Electron affinity
- sodium: 53 kJ/mol
- rubidium: 47 kJ/mol
- indium: 37 kJ/mol
- cadmium: no stable anion